Formula & Symmetry & Theory & Isotropic shear modulus [GPa] & Isotropic Young's modulus [GPa] & Isotropic Poisson's ratio & Elastic constant C11 [GPa] & Elastic constant C12 [GPa] & Elastic constant C13 [GPa] & expt. \\
\hline
AlSb & F-43m & LAK & 33.7 & 83.2 & 0.234 & 84.3 & 36.1 & 36.1 & shear modulus = 32.5 GPa (isotropic average), Young's modulus = 83 GPa (polycrystal, 298 K), Poisson's ratio = 0.33 (zincblende), C11 = 89.4 GPa (300 K), C12 = 43.4 GPa \\
dwornikite (NiSO4·H2O) & - & vdW-DF-cx & 33.8 & 87.2 & 0.291 & 174 & 71.1 & 42.1 & - \\
diamond cubic Sn & - & r²SCAN+rVV10 & 25.7 & 64.9 & 0.261 & 68.8 & 33.4 & 33.4 & C11 = 69 GPa (cubic, single crystal), C12 = 29.3 GPa (semiconducting form); Sn (I41/amd): Young's modulus = 55 GPa (298 K), Poisson's ratio = 0.33 (293 K, annealed); Sn (tetragonal, I41/amd): shear modulus = 20.38 GPa (polycrystal) \\
A15 Mo3Si & Pm-3n & BLYP & 104 & 269 & 0.297 & 398 & 132 & 132 & Young's modulus = 304.11 GPa, C11 = 505 GPa (single crystal, nanoindentation) \\
YAB (YAl3(BO3)4) & R32 & RPBE & 81.4 & 211 & 0.297 & 363 & 177 & 77.9 & C11 = 404.7 GPa (295 K, ultrasonic pulse-echo), C12 = 211.4 GPa (295 K, ultrasonic pulse-echo), C13 = 97.5 GPa (295 K, ultrasonic pulse-echo) \\
spessartine (Mn3Al2Si3O12) & - & LAK & 95.8 & 244 & 0.271 & 308 & 112 & 112 & shear modulus = 93.35 GPa (garnet, single crystal, 298 K, Hill average of single-crystal constants, resonance), Poisson's ratio = 0.274 (garnet, single crystal, 298 K, Hill average of single-crystal constants, resonance), C11 = 309.5 GPa (spessartite, garnet, single crystal, 298 K, 95 mol% spessartite), C12 = 113.5 GPa (spessartite, garnet, single crystal, 298 K, 95 mol% spessartite) \\
alpha-Bi2Se3 & - & GGA-PBEsol & 20.4 & 50.3 & 0.230 & 82.6 & 23.1 & 18.0 & Bi2Se3 (R-3m): Young's modulus = 58.6 GPa (thin film on sapphire, approximate value) \\
wurtzite BeO & P63mc & r²SCAN0 & 175 & 421 & 0.204 & 485 & 133 & 93.5 & shear modulus = 162 GPa (bromellite, isotropic average), Young's modulus = 380 GPa (ceramic, 298 K), Poisson's ratio = 0.26 (hexagonal, ceramic, 99.5% pure), C11 = 470 GPa (bromellite), C12 = 126.5 GPa (bromellite, single crystal), C13 = 88.5 GPa (at room temperature, on a single crystal) \\